Computed values

According to GGA-PBEsol, cubic boron arsenide ((111) plane strained biaxially by -0.8%) has a volume of 13.4 Å³/atom. Experimentally, unstrained BAs (F-43m) has a volume of 13.63 Å³/atom (diffraction).
At the r²SCAN+U level, Na2CoO3 (sodium cobalt oxide) in Cmc21 shows a formation energy of -1.38 eV/atom.
According to r²SCAN+U, LiSrNiF6 (lithium strontium nickel fluoride) in Cc has a density of 3.79 g/cm³ and an energy above competing phases of 14 meV/atom.
According to r2SCAN meta-GGA, the Nb-Fe-Co-Zn compound NbFeCoZn in F-43m has a shear modulus of 84 GPa and a Young's modulus of 214 GPa.
According to r²SCAN+rVV10, Ca3PtO4 (calcium platinum oxide) in C2/m has a magnetic moment of 0.00 μB/atom.
According to r2SCAN meta-GGA, the Lu-Pt-In compound LuPtIn in F-43m has a density of 11.44 g/cm³, an energy above competing phases of 113 meV/atom, a cohesive energy of 5.11 eV/atom and a states at Fermi level of 1.27 per eV per atom.
At the r²SCAN+rVV10 level, Hg2PbI3Cl3 in R3 shows a formation energy of -0.68 eV/atom.
According to r2SCAN meta-GGA, Li4Ba2AlP (lithium barium aluminum phosphide) in Pmm2 has a density of 2.92 g/cm³, an energy above competing phases of 67 meV/atom, a cohesive energy of 2.58 eV/atom and a states at Fermi level of 0.21 per eV per atom.
At the r²SCAN+rVV10 level, Mg4BaSiAs2 in R-3m shows a density of 3.48 g/cm³, an energy above competing phases of -1 meV/atom and a cohesive energy of 3.35 eV/atom.
According to r2SCAN meta-GGA, the Ti-Pt-Ga compound TiPtGa in P63/mmc has a density of 11.33 g/cm³, an energy above competing phases of 17 meV/atom, a cohesive energy of 5.29 eV/atom and a states at Fermi level of 0.43 per eV per atom.
At the r2SCAN meta-GGA level, cubic BZO shows a volume of 14.9 Å³/atom. Experiment gives BaZrO3 (Pm-3m) a volume of 14.73 Å³/atom (diffraction).
According to PBE+D3(BJ), NaAlSi in P4/nmm has a density of states within about 0.2 eV of the Fermi level of 0.134 states/eV per atom.